Calculated properties

Crystal & Symmetry & System & Theory & Volume [Å³/atom] & experiment \\
\hline
cubic AgNi$_4$Zr & F$\bar{4}$3m & ε$_{biax}$ = +1.2% in the (001) plane & r2SCAN+SOC & 13 & - \\
Ti2Pt6B & Fm-3m & - & PBEsol & 14 & - \\
tetragonal Ba$_2$HfO$_6$V & I4/mmm & - & r2SCAN+U & 13 & - \\
InCl & Cmcm & +1.5% biaxial strain in the (001) plane & LDA & 26 & unstrained InCl (P213): volume 29.56 Å³/atom (diffraction) \\